Measured properties

compound & method & volume of the conventional unit cell [Å³] \\
\hline
Mn2O3 (cubic bixbyite, Ia-3, 80 atoms per cell, 482 K) & experiment & 838 \\
FePSe3 (trigonal layered MPX3, R-3, hexagonal axes, Z = 6, 300 K, hexagonal setting, powder XRD) & experiment & 672 \\